Calculated properties

According to r2SCAN+rVV10, ordered Mg₀.₂Cd₀.₈Te [I-4m2, tetragonal] has a maximum phonon wavenumber of 281 1/cm and a maximum longitudinal phonon frequency at the Gamma point of 281 1/cm.
At the r2SCAN+U level, Bi₂CoSnO₆ [P2₁/c, monoclinic] shows a maximum phonon wavenumber of 609 1/cm, a mean vibrational frequency of 279 1/cm, a Debye temperature Θ_D based on the mean phonon frequency ⟨ω⟩ of 536 K, a maximum phonon gap width Δω_max of 0 1/cm, a vibrational zero-point energy of 52.0 meV per atom and a c_v at 298 K of 0.301 kJ/(kg K).
According to DFT (r2SCAN), Na₃Ag₃W₂O₆F₆ [R-3, rhombohedral] has a maximum phonon wavenumber of 900 1/cm, a mean vibrational frequency of 274 1/cm, a Debye temperature Θ_D based on the mean phonon frequency ⟨ω⟩ of 525 K, a maximum phonon gap width Δω_max of 232 1/cm, a vibrational zero-point energy of 50.9 meV per atom and a c_v at 298 K of 0.430 kJ/(kg K).
According to DFT (r2SCAN), Ti₅B₆ [Cmmm, orthorhombic] has a maximum phonon wavenumber of 839 1/cm, a mean vibrational frequency of 461 1/cm, a Debye temperature Θ_D based on the mean phonon frequency ⟨ω⟩ of 885 K, a maximum phonon gap width Δω_max of 95 1/cm, a vibrational zero-point energy of 85.8 meV per atom and a c_v at 298 K of 0.604 kJ/(kg K).
According to DFT (r2SCAN), Ba₄LaRu₃O₁₂ [C2/m, monoclinic] has a maximum phonon wavenumber of 773 1/cm, a mean vibrational frequency of 284 1/cm, a Debye temperature Θ_D based on the mean phonon frequency ⟨ω⟩ of 546 K, a maximum phonon gap width Δω_max of 28 1/cm, a vibrational zero-point energy of 52.9 meV per atom and a c_v at 298 K of 0.349 kJ/(kg K).
According to DFT (r2SCAN), SiC [P63mc] has a maximum phonon wavenumber of 978 1/cm, a maximum longitudinal phonon frequency at the Gamma point of 978 1/cm, a mean vibrational frequency of 602 1/cm, a Debye temperature Θ_D based on the mean phonon frequency ⟨ω⟩ of 1156 K, a maximum phonon gap width Δω_max of 112 1/cm and a vibrational zero-point energy of 112.0 meV per atom. When SiC (3C, F-43m) is measured, the zone-centre LO phonon is 972 cm⁻¹ (bulk value). When SiC (phase not stated) is measured, the Debye temperature is 1200 K (298 K).
At the DFT (r2SCAN) level, K₃ReO₂(CN)₄ [P-1, triclinic] shows a maximum phonon wavenumber of 2194 1/cm, a mean vibrational frequency of 440 1/cm, a Debye temperature Θ_D based on the mean phonon frequency ⟨ω⟩ of 843 K, a maximum phonon gap width Δω_max of 1261 1/cm, a vibrational zero-point energy of 81.8 meV per atom and a c_v at 298 K of 0.612 kJ/(kg K).
According to r2SCAN+rVV10, WMoTeSe3 [P-6m2] has a maximum phonon wavenumber of 350 1/cm, a maximum longitudinal phonon frequency at the Gamma point of 350 1/cm, a mean vibrational frequency of 185 1/cm, a Debye temperature Θ_D based on the mean phonon frequency ⟨ω⟩ of 354 K, a maximum phonon gap width Δω_max of 0 1/cm and a vibrational zero-point energy of 34.3 meV per atom.
At the DFT (r2SCAN) level, Ga₄CO₄ [Cmc2₁, orthorhombic] shows a maximum phonon wavenumber of 829 1/cm, a maximum longitudinal phonon frequency at the Gamma point of 829 1/cm, a mean vibrational frequency of 392 1/cm, a Debye temperature Θ_D based on the mean phonon frequency ⟨ω⟩ of 753 K, a maximum phonon gap width Δω_max of 66 1/cm and a vibrational zero-point energy of 73.0 meV per atom.
According to r2SCAN+rVV10, CuGaSnSe₄ [I-4, tetragonal] has a maximum phonon wavenumber of 259 1/cm, a maximum longitudinal phonon frequency at the Gamma point of 259 1/cm, a mean vibrational frequency of 148 1/cm, a Debye temperature Θ_D based on the mean phonon frequency ⟨ω⟩ of 284 K, a maximum phonon gap width Δω_max of 22 1/cm and a vibrational zero-point energy of 27.5 meV per atom.
At the DFT (r2SCAN) level, barium zinc pyrophosphate [P-1, triclinic] shows a maximum phonon wavenumber of 1259 1/cm, a maximum longitudinal phonon frequency at the Gamma point of 1259 1/cm, a mean vibrational frequency of 466 1/cm, a Debye temperature Θ_D based on the mean phonon frequency ⟨ω⟩ of 893 K, a maximum phonon gap width Δω_max of 134 1/cm and a vibrational zero-point energy of 86.6 meV per atom.
At the DFT (r2SCAN) level, BaRhIrO6 [P312] (remark: may be too low, without LO-TO splitting) shows a maximum phonon wavenumber of 694 1/cm.
According to DFT (r2SCAN), CaFe2O4-type BaHo₂O₄ has a maximum phonon wavenumber of 583 1/cm, a maximum longitudinal phonon frequency at the Gamma point of 582 1/cm, a mean vibrational frequency of 268 1/cm, a Debye temperature Θ_D based on the mean phonon frequency ⟨ω⟩ of 513 K, a maximum phonon gap width Δω_max of 15 1/cm and a vibrational zero-point energy of 49.8 meV per atom.
According to r2SCAN+rVV10, LaMg₃As₃ [R-3, rhombohedral] has a maximum phonon wavenumber of 325 1/cm, a maximum longitudinal phonon frequency at the Gamma point of 315 1/cm, a mean vibrational frequency of 179 1/cm, a Debye temperature Θ_D based on the mean phonon frequency ⟨ω⟩ of 344 K, a maximum phonon gap width Δω_max of 9 1/cm and a vibrational zero-point energy of 33.4 meV per atom.
According to DFT (r2SCAN), chromium diboride [P6₃/mmc, hexagonal] has a maximum phonon wavenumber of 1094 1/cm, a mean vibrational frequency of 548 1/cm, a Debye temperature Θ_D based on the mean phonon frequency ⟨ω⟩ of 1052 K, a maximum phonon gap width Δω_max of 0 1/cm, a vibrational zero-point energy of 101.9 meV per atom and a c_v at 298 K of 0.599 kJ/(kg K). In the lab, CrB2 (P6/mmm) shows a Debye temperature of 690 K (calorimetric, low temperature, acoustic modes only convention, low-temperature heat capacity).
At the DFT (r2SCAN) level, ScRhF₆ [R-3, rhombohedral] shows a maximum phonon wavenumber of 670 1/cm, a maximum longitudinal phonon frequency at the Gamma point of 670 1/cm, a mean vibrational frequency of 307 1/cm, a Debye temperature Θ_D based on the mean phonon frequency ⟨ω⟩ of 590 K, a maximum phonon gap width Δω_max of 79 1/cm and a vibrational zero-point energy of 57.2 meV per atom.
At the r2SCAN+rVV10 level, ordered HgTe₀.₈Se₀.₂ [R3m, rhombohedral] (remark: may be too low, without LO-TO splitting) shows a maximum phonon wavenumber of 163 1/cm.
At the r2SCAN+rVV10 level, Ba3Bi2 [P-3m1] shows a maximum phonon wavenumber of 112 1/cm, a maximum longitudinal phonon frequency at the Gamma point of 112 1/cm, a mean vibrational frequency of 67 1/cm, a Debye temperature Θ_D based on the mean phonon frequency ⟨ω⟩ of 129 K, a maximum phonon gap width Δω_max of 0 1/cm and a vibrational zero-point energy of 12.5 meV per atom.
According to r2SCAN+rVV10, Cs3CdBr5 [I4/mcm] has a maximum phonon wavenumber of 206 1/cm, a maximum longitudinal phonon frequency at the Gamma point of 206 1/cm, a mean vibrational frequency of 75 1/cm, a Debye temperature Θ_D based on the mean phonon frequency ⟨ω⟩ of 144 K, a maximum phonon gap width Δω_max of 72 1/cm and a vibrational zero-point energy of 14.0 meV per atom.
According to r2SCAN+rVV10, GST124 [R3m, rhombohedral] has a maximum phonon wavenumber of 186 1/cm, a mean vibrational frequency of 94 1/cm, a Debye temperature Θ_D based on the mean phonon frequency ⟨ω⟩ of 180 K, a maximum phonon gap width Δω_max of 0 1/cm, a vibrational zero-point energy of 17.4 meV per atom and a c_v at 298 K of 0.207 kJ/(kg K). In experiments on GeSb2Te4 (trigonal layered septuple-layer structure with Ge/Sb site disorder, R-3m), the Debye temperature is 164 K (single crystal, calorimetric, low-temperature heat capacity fit).
According to DFT (r2SCAN), TiSnO4 [I41md] has a maximum phonon wavenumber of 788 1/cm, a mean vibrational frequency of 379 1/cm, a Debye temperature Θ_D based on the mean phonon frequency ⟨ω⟩ of 728 K, a maximum phonon gap width Δω_max of 25 1/cm, a vibrational zero-point energy of 70.5 meV per atom and a c_v at 298 K of 0.484 kJ/(kg K).
At the r2SCAN+U level, CaCrP2O7 [P-1] shows a maximum phonon wavenumber of 1232 1/cm, a maximum longitudinal phonon frequency at the Gamma point of 1232 1/cm, a mean vibrational frequency of 486 1/cm, a Debye temperature Θ_D based on the mean phonon frequency ⟨ω⟩ of 932 K, a maximum phonon gap width Δω_max of 186 1/cm and a vibrational zero-point energy of 90.4 meV per atom.
At the r2SCAN+rVV10 level, AgAuS2 [C2/m] (remark: may be too low, without LO-TO splitting) shows a maximum phonon wavenumber of 343 1/cm.
At the DFT (r2SCAN) level, Ta₂Co [I4/mcm, tetragonal] shows a maximum phonon wavenumber of 329 1/cm, a mean vibrational frequency of 157 1/cm, a Debye temperature Θ_D based on the mean phonon frequency ⟨ω⟩ of 301 K, a maximum phonon gap width Δω_max of 0 1/cm, a vibrational zero-point energy of 29.2 meV per atom and a c_v at 298 K of 0.168 kJ/(kg K).
According to DFT (r2SCAN), matlockite-type terbium oxychloride has a maximum phonon wavenumber of 608 1/cm, a maximum longitudinal phonon frequency at the Gamma point of 578 1/cm, a mean vibrational frequency of 251 1/cm, a Debye temperature Θ_D based on the mean phonon frequency ⟨ω⟩ of 481 K, a maximum phonon gap width Δω_max of 113 1/cm and a vibrational zero-point energy of 46.6 meV per atom.
At the r2SCAN+U+rVV10 level, AuTiF₆ [P-1, triclinic] shows a maximum phonon wavenumber of 748 1/cm, a maximum longitudinal phonon frequency at the Gamma point of 748 1/cm, a mean vibrational frequency of 274 1/cm, a Debye temperature Θ_D based on the mean phonon frequency ⟨ω⟩ of 525 K, a maximum phonon gap width Δω_max of 0 1/cm and a vibrational zero-point energy of 50.9 meV per atom.
According to DFT (r2SCAN), Na₂Zn(SeO₄)₂·2H₂O [P-1, triclinic] has a maximum phonon wavenumber of 3443 1/cm, a maximum longitudinal phonon frequency at the Gamma point of 3443 1/cm, a mean vibrational frequency of 648 1/cm, a Debye temperature Θ_D based on the mean phonon frequency ⟨ω⟩ of 1244 K, a maximum phonon gap width Δω_max of 1529 1/cm and a vibrational zero-point energy of 120.6 meV per atom.
At the DFT (r2SCAN) level, Ta5W3 [P4/mmm] shows a maximum phonon wavenumber of 191 1/cm, a mean vibrational frequency of 142 1/cm, a Debye temperature Θ_D based on the mean phonon frequency ⟨ω⟩ of 273 K, a maximum phonon gap width Δω_max of 0 1/cm, a vibrational zero-point energy of 26.4 meV per atom and a c_v at 298 K of 0.131 kJ/(kg K).
According to r2SCAN+rVV10, niobium triselenide [P2₁/m, monoclinic] has a maximum phonon wavenumber of 318 1/cm, a mean vibrational frequency of 170 1/cm, a Debye temperature Θ_D based on the mean phonon frequency ⟨ω⟩ of 325 K, a maximum phonon gap width Δω_max of 0 1/cm, a vibrational zero-point energy of 31.6 meV per atom and a c_v at 298 K of 0.284 kJ/(kg K).
According to r2SCAN+rVV10, InGa₂As₃ [Cc, monoclinic] has a maximum phonon wavenumber of 279 1/cm, a maximum longitudinal phonon frequency at the Gamma point of 279 1/cm, a mean vibrational frequency of 170 1/cm, a Debye temperature Θ_D based on the mean phonon frequency ⟨ω⟩ of 326 K, a maximum phonon gap width Δω_max of 0 1/cm and a vibrational zero-point energy of 31.6 meV per atom.
At the r2SCAN+rVV10 level, CdGa₄Sb₄Se [R3m, rhombohedral] shows a maximum phonon wavenumber of 254 1/cm, a maximum longitudinal phonon frequency at the Gamma point of 254 1/cm, a mean vibrational frequency of 143 1/cm, a Debye temperature Θ_D based on the mean phonon frequency ⟨ω⟩ of 274 K, a maximum phonon gap width Δω_max of 13 1/cm and a vibrational zero-point energy of 26.6 meV per atom.
According to DFT (r2SCAN), Cs₃MnH₅ [I4/mcm, tetragonal] has a maximum phonon wavenumber of 1378 1/cm, a mean vibrational frequency of 420 1/cm, a Debye temperature Θ_D based on the mean phonon frequency ⟨ω⟩ of 805 K, a maximum phonon gap width Δω_max of 626 1/cm, a vibrational zero-point energy of 78.1 meV per atom and a c_v at 298 K of 0.350 kJ/(kg K).